First-principles data

## GeSbAsSe5 [No. 4]
r2SCAN+rVV10 results
calculated band gap: 0.40 eV

## Zr3SiO8 [No. 121]
DD-r2SCANH with spin-orbit coupling results
calculated band gap: 6.49 eV

## Hg4ZnSe2Te3 [No. 44]
N12-SX results
calculated band gap: 0.00 eV

## CaBeSiO4 [No. 8]
hybrid DFT (HSE06) results
calculated band gap: 6.08 eV

## Tl4PbTe3 [No. 140], geometry optimized at the r²SCAN+rVV10 level
DD-r2SCANH results
remark: without spin–orbit coupling, which may invert its bands
calculated band gap: 0.55 eV
experimental value: band gap 0.19 eV (tetragonal, single crystal, ellipsometry / UV-vis diffuse reflectance)

## HfNi4P2 [No. 136]
DFT (r2SCAN) results
calculated band gap: 0.00 eV

## BaCoF4 [Cc]
r2SCAN+U results
calculated band gap: 3.96 eV

## Rh2FeGa [No. 123]
r2SCAN+rVV10 results
calculated band gap: 0.00 eV

## cubic HfO2 [Fm-3m]
DFT (r2SCAN) results
calculated band gap: 4.30 eV
experimental value: HfO2 (monoclinic, P21/c): band gap 5.7 eV

## SrWO3 [Pm-3m]
hybrid DFT (HSE06) results
calculated band gap: 0.00 eV

## cubic ZrAl3, at a pressure of 6 GPa
hybrid DFT (HSE06) results
calculated band gap: 0.00 eV
experimental value: ZrAl3 (tetragonal, I4/mmm) at ambient pressure: band gap 0 eV (a metal, no gap)

## CoTeBr [P3m1], on the lattice of RhTeBr
vdW-DF2 results
calculated band gap: 0.51 eV

## Ti3SiN2 [No. 194]
DFT (r2SCAN) results
calculated band gap: 0.00 eV

## CsAgZnSe2 [No. 119]
hybrid DFT (HSE06) results
calculated band gap: 1.64 eV

## dittmarite-type KMgPO4·H2O
DFT (r2SCAN) results
calculated band gap: 5.85 eV

## As8Te3 [No. 166]
hybrid DFT (HSE06) results
calculated band gap: 0.00 eV